Task: estimate the PBEsol result for La4SbTe7 (space group P-4m2).
Answer: volume per atom 30.5 Å³ per atom

Q: What does PBEsol give for ScCuPb (space group F-43m)?
A: The volume per atom is 20.3 Å³ per atom.

Task: estimate the r2SCAN result for Mg5Zr3 (space group Cmmm).
Answer: volume per atom 22.5 Å³ per atom

Q: What does r2SCAN give for Ti<sub>7</sub>W<sub>6</sub>O<sub>30</sub> (space group P3)?
A: The volume per atom is 12.3 Å³ per atom.

Q: What does r2SCAN-L give for TaPd<sub>2</sub> (space group Cmcm) (+1.6% (001) biaxial strain)?
A: The volume per atom is 16.4 Å³ per atom.
When unstrained TaPd2 (Immm) is measured, the volume is 15.36 Å³/atom (diffraction).

Q: What does r2SCAN+rVV10 give for GeNb3Te6 (space group Pnma)?
A: The volume per atom is 26.6 Å³ per atom.

Task: estimate the r2SCAN result for 4H-Ge (space group P6<sub>3</sub>/mmc) (+2% uniaxial deformation along [0001]).
Answer: volume per atom 23.2 Å³ per atom
In the lab, unstrained Ge (Fd-3m) shows a volume of 22.64 Å³/atom (298 K, diffraction).

Task: estimate the r2SCAN+U+rVV10 result for CsCoRhCl<sub>6</sub> (space group C2).
Answer: volume per atom 28.8 Å³ per atom

Task: estimate the OFR2 result for Ru<sub>2</sub>Pt (space group P6<sub>3</sub>/mmc).
Answer: volume per atom 14.0 Å³ per atom

Task: estimate the r2SCAN result for Y2MgPdO5 (space group Pna21).
Answer: volume per atom 13.3 Å³ per atom

Task: estimate the r2SCAN+U result for MnV<sub>2</sub>F<sub>6</sub> (space group P4<sub>2</sub>/mnm).
Answer: volume per atom 12.7 Å³ per atom

Task: estimate the r2SCAN result for InGe14As (space group F-43m).
Answer: volume per atom 23.8 Å³ per atom

Q: What does HSE06+D3 give for MgZn<sub>2</sub>O<sub>3</sub> (space group Cmc2<sub>1</sub>)?
A: The volume per atom is 11.6 Å³ per atom.

Q: What does r2SCAN give for ordered Rb<sub>0.5</sub>Li<sub>0.5</sub>NO<sub>3</sub> (space group P-4m2)?
A: The volume per atom is 22.4 Å³ per atom.

Task: estimate the r2SCAN result for Sr<sub>2</sub>CaO<sub>3</sub> (space group P-3m1).
Answer: volume per atom 16.0 Å³ per atom

Q: What does r2SCAN give for a random alloy of Ca4Ir0.25Pd0.75O6 (space group R-3c)?
A: The volume per atom is 12.7 Å³ per atom.